{"formula": "CoCr3Te8", "sg": "C2/m", "case": "sheet, 2-layer slab", "xc": "r²SCAN", "magnetization M [μ_B/atom]": 0.68}
{"formula": "VSn2F8", "sg": "C2/m", "xc": "r2SCAN+U+rVV10", "site-averaged V spin moment (incl. induced contributions) [μB]": 1}
{"formula": "perovskite lanthanum vanadium trioxide", "sg": "Pnma", "xc": "r2SCAN+U", "V/N [A^3/atom]": 12.1, "measured": "volume 12.11 Å³/atom (diffraction)"}
{"formula": "SrAg2Ga2", "sg": "I4/mmm", "xc": "revTPSS", "N(E) within ~0.2 eV of E_F [states/eV per atom]": 0.499}
{"formula": "SnIn2SrO6", "sg": "R3", "xc": "GGA-PBEsol", "remark": "doubtful", "hole effective mass (harmonic mean over directions) [m_e]": 3.601}
{"formula": "rocksalt plutonium phosphide", "xc": "r²SCAN", "magnetisation μ_0M [T]": 1.24, "measured": "saturation moment per atom 0.385 μB (NaCl type, extrapolated to 0 K)"}
{"formula": "Al3AuPdNiHf3", "sg": "P-6", "xc": "r²SCAN", "electron occupation of the 5d subshell per gold atom": 9.4, "occupied Au 5d band center relative to the Fermi level [eV]": -6.01, "electron occupation of the 3p subshell per aluminum atom": 2.5, "occupied Al 3p band center relative to the Fermi level [eV]": -3.30}
{"formula": "ScCeSb", "sg": "I4/mmm", "xc": "r2SCAN+rVV10", "worst-axis ρ_0λ [×10⁻¹⁶ Ω m²]": 58.1, "spin polarization of the current [%]": 37}